First-principles data

According to GW (G₀W₀@PBE), C18H10Cl2 in P-1 (under an applied pressure of 2 GPa) has a calculated band gap of 2.28 eV.
Measurements on Pb2O3 (P21/c) find a volume of 15.28 Å³/atom (diffraction). At the hybrid DFT (HSE06) level, Pb2O3 in P21/c shows a volume of 15.6 Å³ per atom.
According to DD-RSH-CAM, V_Te in Cd3ZnTe4 in I-42m has a transition level above valence band (+2/0) of 1.01 eV, a transition level below conduction band (+2/0) of 1.11 eV, a transition level above valence band (0/-2) of 1.91 eV and a transition level below conduction band (0/-2) of 0.21 eV.
At the DFT (r2SCAN) level, NiAs-type MgTe in P63/mmc shows a lowest optical phonon at the zone centre (negative if imaginary) of 93.31 cm⁻¹, a mean lattice thermal conductivity at 300 K of 2.618 W/(m K), a lattice thermal conductivity across the c axis at 300 K of 2.251 W/(m K), a lattice thermal conductivity along the c axis at 300 K of 3.354 W/(m K) and a mean lattice thermal conductivity at 300 K with a single isotope of each element of 2.652 W/(m K).
At the r²SCAN+SOC level, AgTaS3 in Cmcm (remark: The undoped crystal's own electrons and holes change the coefficient by 10 μV/K or more up to 10¹⁹ per cm³ at 300 K, up to 10²⁰ at 600 K and up to 10²⁰ at 900 K, and the second set's often at heavier doping and lower temperature too. Those values hang on the gap, and on giving electrons and holes the same relaxation time. r2SCAN usually makes a gap too narrow. HSE06 gives these bands a gap of 0.41 eV) shows a undoped Seebeck coefficient with scattering by density of states (300 K) of 2 μV/K, a undoped Seebeck coefficient with scattering by density of states (600 K) of 14 μV/K and a undoped Seebeck coefficient with scattering by density of states (900 K) of 21 μV/K.
According to DFT (r2SCAN), ScPtAg in Cmcm has a reflectance (450 nm) of 41 %, a reflectance (550 nm) of 50 %, a reflectance (633 nm) of 53 % and a reflectance (650 nm) of 54 %.
At the DFT (r2SCAN) level, the (001) surface of Pb2SO4F2 in C2/c (16.4 Å film) shows a calculated smallest direct gap of 4.276 eV.
According to hybrid DFT (HSE06), a chemically disordered alloy of LuAs0.5V0.5O4 in I41/amd has a calculated band gap with spin-orbit coupling of 4.99 eV and a calculated gap bowing of 0.97 eV.
At the DFT (r2SCAN) level, AgSc6S4 in Cmcm shows a unscreened plasma energy of free electrons of 2.64 eV, a least unscreened plasma energy over polarisations of 1.85 eV, a lowest plasmon of 12.35 eV, a plasmonic quality −ε1/ε2 at 633 nm of 0.46, a sunlight absorbed by an opaque piece of 45 % and a daylight through a 10 nm film of 47 %.
According to r²SCAN+rVV10, Tl2PbCeSe4 in P2/m has a calculated band gap of 0.17 eV.
At the r²SCAN-L level, BaLaFeTaO6 in I-4 shows a magnetic moment of 0.40 μB per atom.
According to r²SCAN+U+rVV10, Rb2InCrBr6 in Fm-3m has an energy above hull of 53 meV/atom and a density of 4.17 g/cm³.
According to DFT (r2SCAN), a (11-20) slab of SmCuO2 in R-3m (outermost layer SmCuO2, subsurface SmCuO2) has an outer atoms move out from slab middle (Sm) of -0.18 Å, an outer atoms move out from slab middle (Cu) of -0.18 Å and an outer atoms move out from slab middle (O) of -0.13 Å.
At the r²SCAN with HSE06 band edges level, C_N in LaCuHf2N4 in Cmcm (lattice site 4a (0 0 0), host decomposition products as atomic reservoirs) (remark: further charges may be stable) shows a formation energy with Fermi level in mid gap of 4.11 eV.
According to r²SCAN+rVV10, Ba4ZnGaN4 in I41/amd has a volume of 22.1 Å³ per atom.
Experimentally, the interface of Ge with CuInSe2 has a valence band offset of 0.48 eV (in size, amorphous Ge on fractured CuInSe2, staggered gaps, photoemission) and a conduction band offset of 0.25 eV (in size, amorphous Ge on fractured CuInSe2, staggered gaps, photoemission). According to r²SCAN+rVV10 with HSE06 band edges, the Ge (110)/CuInSe2 (110) heterojunction has a valence offset (film less substrate) of 0.743 eV and a conduction offset (film less substrate) of 0.672 eV.
According to r²SCAN+rVV10 with HSE06 band edges, the TiO2 (101) [P42/mnm]/rhombohedral MoS2 (0001) heterojunction has a valence offset (film less substrate) of -1.56 eV and a conduction offset (film less substrate) of 0.400 eV.
At the r²SCAN with HSE06 band edges level, a W contact to BP (001) (remark: this method failed a lab check: a barrier's change between two contacts on one III–V crystal; this method failed a lab check: a barrier's change between two nitrides or other such compounds on Si or Ge) shows an electron barrier of 1.58 eV and a hole barrier of 0.37 eV.
According to DFT (r2SCAN), CsIn5S8 in C2/m has a nearest neighbours (In–S) of 2.48 Å and a nearest neighbours (Cs–S) of 3.52 Å.
According to DFT (r2SCAN), Ta4Nb5Mo in P4/mmm has a reflectance (450 nm) of 53 %, a reflectance (550 nm) of 51 %, a reflectance (633 nm) of 52 % and a reflectance (650 nm) of 53 %.
According to r²SCAN+rVV10, Ba2InTiS5 in Cmc21 (at 600 K) has a lattice thermal conductivity within one 100 nm grain (a) of 1.0 W/(m K), a lattice thermal conductivity within one 100 nm grain (b) of 0.53 W/(m K) and a lattice thermal conductivity within one 100 nm grain (c) of 0.61 W/(m K).
According to r²SCAN with HSE06 band edges, K_Ba in cubic BaF2 in Fm-3m (remark: further charges may be stable) has an emission width at 300 K (electron capture at charge 0) of 1.01 eV.
According to hybrid DFT (HSE06), Pb2TeO5 in C2/c has an electronic permittivity of 5.02, a refractive index of 2.24, a birefringence of 0.080, a reflectance below the gap of 0.147 and an electronic polarisability of 16.2 Å³ per formula unit.
At the SevenNet-0 (machine-learned potential) level, CaIn2O4 in Fd-3m shows a longitudinal speed of sound in a polycrystal of 5.637 km/s, a transverse speed of sound in a polycrystal of 2.650 km/s and an elastic Debye temperature of 361.8 K.
At the PBEsol+SOC level, Fe2InB2 in Cmmm shows a magnetic moment of 0.00 μB per atom.
At the hybrid DFT (HSE06) level, a (10-10) slab of Ba3(BO3)P in P63/mmc (outermost layer 2 O, subsurface Ba2B, from the bulk band edges) shows a surface ionization energy of 2.60 eV.
At the DFT (r2SCAN) level, Ni3Pt3Ga2 in Pmmm shows a shear modulus of 89.6 GPa, a Young's modulus of 236 GPa, a Poisson ratio of 0.32, a density of 14.2 g/cm³, a hydrostatic bulk modulus of 216 GPa and a universal anisotropy index of 0.41.
According to DFT (r2SCAN), V5TcSi2 in P-4m2 has a volume of 12.8 Å³ per atom.
According to r²SCAN+rVV10 with HSE06 band edges, S_As in InAsS3 in Cmc21 (growth conditions giving the lowest defect formation energy) has a formation energy with Fermi level in mid gap of 0.78 eV.
According to r²SCAN+SOC, CsKCd2Sb2 in P-3m1 has a valence spin splitting of 0.00 meV, a valence spin splitting coefficient α of 0.00 eV Å, a conduction spin splitting of 0.00 meV and a conduction spin splitting coefficient α of 0.00 eV Å.
According to DFT (r2SCAN), Ta3Mo3N4 in P4mm has a nearest neighbours (Mo–N) of 2.13 Å and a nearest neighbours (Ta–N) of 2.17 Å.
Measurements on unstrained ZnS (15-layer polytype, R3m) find a volume of 19.85 Å³/atom (diffraction). According to DFT-PBEsol, 15R-ZnS in R3m ((0001) plane strained biaxially by -0.8%) has a volume of 19.0 Å³ per atom.